{"formula": "FeK3Se3", "sg": "P21/c, No. 14", "xc": "r2SCAN+rVV10 shifted to the HSE06 gap", "n (E ∥ b, λ = 589 nm)": 2.32, "n(589 nm) nearly ⊥ bc": 2.33, "refractive index at 589 nm at 6° to the c axis": 2.51}
{"formula": "ordered InP0.75Sb0.25", "sg": "Amm2, No. 38", "case": "arsenic-on-antimony substitution, 1 in 4", "xc": "HSE06", "computed width of the largest electronic gap close to E_F [eV]": 0.665, "computed energy of the lowest unoccupied state relative to the highest occupied state [eV]": 0.665}
{"formula": "Sn6PTe3S2", "sg": "C2/m, No. 12", "xc": "r2SCAN+rVV10", "unscreened Drude plasma energy [eV]": 3.78, "smallest principal Drude plasma energy ħω_p [eV]": 3.58, "position of the lowest plasmon resonance [eV]": 15.53, "plasmonic FOM (−Re ε/Im ε) at 633 nm": 0.06, "solar absorptivity of the opaque material [%]": 38, "daylight transmittance of a 10 nm film [%]": 10}
{"formula": "ThAg2K2Te4", "sg": "C2/m, No. 12", "xc": "r2SCAN+rVV10", "principal EFG component V_zz at the K site [×10²¹ V/m²]": -0.31, "EFG asymmetry parameter η at the K site": 0.53, "absolute value of the nuclear quadrupole coupling constant of potassium [MHz]": 0.450, "highest NQR transition frequency for K [MHz]": 0.235, "principal EFG component V_zz at the Ag site [×10²¹ V/m²]": 1.86, "EFG asymmetry parameter η at the Ag site": 0.47}
{"formula": "ZnAuMn4N2", "sg": "Amm2, No. 38", "xc": "r2SCAN", "shortest Mn–N bond length [Å]": 1.99, "shortest Mn–Zn bond length [Å]": 2.72, "shortest Mn–Au bond length [Å]": 2.79}
{"formula": "InZn2Pd4Ca", "sg": "R-3m, No. 166", "xc": "r2SCAN", "CIELAB lightness L*": 76, "a*": 7, "b*": 5, "chroma C*": 9}
{"formula": "tetragonal TiAl3 (001)/cubic YNiBi (110) Schottky contact", "xc": "r2SCAN+rVV10 with HSE06 band edges", "remark": "this method failed a lab check: a barrier's change between two metals on one substrate", "barrier height Φ_Bn [eV]": 0.23, "barrier height Φ_Bp [eV]": -0.01}
{"formula": "tungsten mononitride", "sg": "P63mc, No. 186", "observed": "WN (hexagonal, P-6m2): density 15.94 g/cm³", "xc": "r2SCAN", "theoretical density [g/cm³]": 13.97, "mean nearest-neighbour distance [Å]": 1.999, "lattice parameter a [Å]": 2.903, "length of lattice vector c [Å]": 6.445, "closest interatomic contact involving tungsten [Å]": 1.999}
{"formula": "CaB4S7", "sg": "Pmn21, No. 31", "case": "at 600 K", "xc": "r2SCAN", "heat-carrier mean free path (median) [nm]": 2.3, "thermal-conductivity-weighted median phonon group velocity [km/s]": 2.3, "median heat-carrier lifetime [ps]": 1.1}
{"formula": "δ-molybdenum mononitride", "sg": "P63mc, No. 186", "case": "at 5 GPa", "observed": "MoN (P63mc) at ambient pressure: volume 10.01 Å³/atom (diffraction)", "xc": "r2SCAN", "atomic volume [Å^3/atom]": 9.9}
{"formula": "cubic DyH2 (111)/hexagonal BeO (11-20)", "xc": "r2SCAN+rVV10", "remark": "this method failed a lab check: work of separation", "work of separation [J m-2]": 1.29}
{"formula": "Zr5C3N2", "sg": "R-3m, No. 166", "case": "neutral zirconium vacancy (site 2 of 3), 40-atom cell, from the pure elements", "xc": "r2SCAN", "ΔE_f [eV]": 5.96}
{"formula": "rubidium calcium trifluoride", "sg": "P4/mbm, No. 127", "observed": "RbCaF3 (Pm-3m): volume 17.56 Å³/atom (diffraction)", "xc": "HSE06", "atomic volume [Å^3/atom]": 17.9}
{"formula": "CdPd6Ce", "sg": "P4/mmm, No. 123", "xc": "r2SCAN", "unscreened Drude plasma energy [eV]": 3.14, "smallest principal Drude plasma energy ħω_p [eV]": 2.95, "position of the lowest plasmon resonance [eV]": 9.87, "solar absorptivity of the opaque material [%]": 45, "daylight transmittance of a 10 nm film [%]": 19, "width of the hyperbolic region [eV]": 0.00}
{"formula": "β-magnesium molybdate", "case": "hole carriers", "xc": "r2SCAN + spin-orbit coupling", "remark": "The holes are so heavy that they may hop rather than move in bands, which the calculation assumes", "900 K Seebeck coefficient when doped to 1e+18 carriers per cubic centimeter [μV/K]": 870, "900 K Seebeck coefficient when doped to 1e+19 carriers per cubic centimeter [μV/K]": 672, "900 K Seebeck coefficient when doped to 1e+20 carriers per cubic centimeter [μV/K]": 474, "900 K Seebeck coefficient when doped to 1e+21 carriers per cubic centimeter [μV/K]": 279}
{"formula": "ordered W0.5Mo0.5S2", "sg": "P-6m2, No. 187", "case": "tungsten vacancy", "xc": "r2SCAN+rVV10 with HSE06 band edges", "(0/-) level relative to the valence band maximum [eV]": 0.43, "(0/-) level's depth below the conduction band minimum [eV]": 0.94, "(-/2-) level relative to the valence band maximum [eV]": 1.02, "(-/2-) level's depth below the conduction band minimum [eV]": 0.35}